Calculated properties

boron phosphate (BPO$_{4}$) (Cc) by hybrid DFT (HSE06) => volume 10.8 Å³ per atom [expt.: BPO4 (P3121): volume = 9.48 Å³/atom (diffraction)]
InGa3S4 (P3m1) by DFT-LDA => volume 21.5 Å³ per atom
cubic boron arsenide, at 12 GPa by DFT (PBEsol) => volume 12.6 Å³ per atom [expt.: BAs (F-43m) at ambient pressure: volume = 13.63 Å³/atom (diffraction)]
DyNi4B4 (P42/nmc) by DFT (PBE) => volume 10.0 Å³ per atom
AgSbSeS (F-43m) by DFT (r2SCAN) => volume 22.6 Å³ per atom
Pt (Fm-3m), +2.4% biaxial strain in the (001) plane by DFT-LDA => volume 15.0 Å³ per atom [expt.: unstrained Pt (Fm-3m): volume = 15.08 Å³/atom (diffraction)]
NaAlS2 (I-42d) by r2SCAN+rVV10 => volume 22.1 Å³ per atom
BaZnO2 (Fd-3m) by r2SCANh => volume 19.3 Å³ per atom [expt.: BaZnO2 (P3121): volume = 17.00 Å³/atom (diffraction)]
Cs$_{3}$CoFeO$_{5}$ (Ama2) by r2SCAN+U => volume 21.8 Å³ per atom
TiHfCP (P4/mmm) by DFT (r2SCAN) => volume 14.3 Å³ per atom
TiO2 (Fd-3m) by GFN1-xTB (tight binding) => volume 21.2 Å³ per atom [expt.: TiO2 (P42/mnm): volume = 10.41 Å³/atom (diffraction)]
cubic ceria, +1% biaxial strain in the (001) plane by DFT (r2SCAN) => volume 13.6 Å³ per atom [expt.: unstrained CeO2 (Fm-3m): volume = 13.18 Å³/atom (298 K, diffraction)]
Ba$_{2}$MnSbO$_{6}$ (I4/mmm) by DFT (PBE) => volume 13.8 Å³ per atom
gallium vanadate (GaVO$_{4}$) (Cmcm), no spin by DFT (r2SCAN) => volume 11.4 Å³ per atom
fcc rhodium by MEAM (force field) => volume 13.7 Å³ per atom [expt.: volume = 13.75 Å³/atom (diffraction)]
Ti$_{4}$CN$_{3}$ (Cmmm), +2% biaxial strain in the (001) plane by GFN1-xTB (tight binding) => volume 9.6 Å³ per atom